DFT results

We ran r2SCAN on Ba2 N2 Ni1 (Fmmm) and found that its formation energy per atom is -0.62 eV/atom.
When Zr2S2SeTe (P3m1) is calculated with rev-vdW-DF2, the formation energy per atom is -1.46 eV/atom.
When Al3 Ni1 Ru1 (Cmmm) ((1,1) superlattice) is calculated with r2SCAN, the formation energy per atom is -0.61 eV/atom.
We ran LAK on perovskite KCuF₃ (I4/mcm) and found that its formation energy per atom is -2.58 eV/atom.
We ran HSE06 on B4 S7 Sr1 (Pmn2₁) and found that its formation energy per atom is -0.80 eV/atom.
When Bi2SO6 (Ccce) is calculated with rMS-RPBEl, the formation energy per atom is -1.13 eV/atom.
When As1 C1 Cr4 Mn2 (P3̄m1) is calculated with r2SCAN, the formation energy per atom is 0.44 eV/atom.
When Er2 Mn3 Si5 (P4/mnc) is calculated with r2SCAN, the formation energy per atom is -0.59 eV/atom.
We ran PET-MAD-S 1.6 (machine-learned potential) on Ag3 P1 Se4 (P4̄3m) and found that its formation energy per atom is -0.11 eV/atom.
When a chemically disordered alloy of (In₀.₈₉₆Lu₀.₁₀₄)₂O₃ (Ia3̄) is calculated with r2SCAN, the formation energy per atom is -2.05 eV/atom.
When AlB2-type YB₂ (P6/mmm) is calculated with PBE, the formation energy per atom is -0.58 eV/atom.
When Mo1 Nb1 S3 (P2₁/m) is calculated with r2SCAN, the formation energy per atom is -1.05 eV/atom.
When Pb1 Se1 Sn1 Te1 (C2/m) is calculated with vdW-DF2, the formation energy per atom is -0.46 eV/atom.
We ran r²SCAN+rVV10 on Ge2 Mn1 Se1 Te2 (I4/mmm) (remark: not the ground state; doubtful: it includes the strain energy of another functional's geometry) and found that its formation energy per atom is -0.24 eV/atom.
When Ac1 In2 Pu1 Te4 (P2/m) is calculated with r²SCAN+rVV10, the formation energy per atom is -1.07 eV/atom.
When Bi1 Br1 Zn1 (Cmcm) is calculated with PBEsol (remark: doubtful: it includes the strain energy of another functional's geometry), the formation energy per atom is -0.37 eV/atom.
When K4 Nb6 O17 (Pna2₁) is calculated with rVV10, the formation energy per atom is -2.77 eV/atom.
When Ir1 Mo1 Si1 (Pnma) is calculated with r2SCAN, the formation energy per atom is -0.57 eV/atom.
We ran r²SCAN+rVV10 on I1 O6 Ru1 Sr2 (P1̄) and found that its formation energy per atom is -1.90 eV/atom.
We ran LAK on Al1 Au1 Hf2 (I4/mmm) and found that its formation energy per atom is -0.34 eV/atom.
When Ga1 Y3 (Immm) is calculated with r2SCAN, the formation energy per atom is -0.33 eV/atom.
We ran MACE-MPA-0 (a learned potential that was trained on PBE), at its own relaxed structure and not DFT's on Li2BeF4 (R-3) and found that its formation energy per atom is -3.11 eV/atom. In experiments on it, the formation enthalpy is -2273 kJ/mol (298 K, Kubaschewski's thermochemical tables).
We ran r2SCAN on As4 Ba1 Fe4 Na1 (Cmmm) and found that its formation energy per atom is -0.50 eV/atom.
When Cl8 H2 Nb1 Rb1 (P1̄) is calculated with r²SCAN+rVV10, the formation energy per atom is -1.40 eV/atom.
When GdRu2 (P63/mmc) is calculated with HSE06, the formation energy per atom is -0.26 eV/atom. Experimentally, it has a formation enthalpy of -65.1 kJ/mol (powder, direct synthesis calorimetry).
We ran r²SCAN+rVV10 on C₁₅H₁₀F₅NO (Cc) and found that its formation energy per atom is -0.39 eV/atom.
When Sr6Ge2NF (Fm-3m) is calculated with r²SCAN+rVV10, the formation energy per atom is -1.25 eV/atom.
When VPd (Pmma) is calculated with rev-vdW-DF2, the formation energy per atom is -0.19 eV/atom.
We ran HSE06 on Ca1 Cd1 Cl6 In2 (R3) and found that its formation energy per atom is -1.45 eV/atom.
We ran PBEsol on MgGeN2 (R3m) and found that its formation energy per atom is -0.45 eV/atom.
When Br8 Cd2 Cs3 Rb1 (P3̄m1) is calculated with r²SCAN+rVV10, the formation energy per atom is -1.56 eV/atom.
When Ga1 Nb2 Pd9 (P4/mmm) is calculated with r2SCAN, the formation energy per atom is -0.43 eV/atom.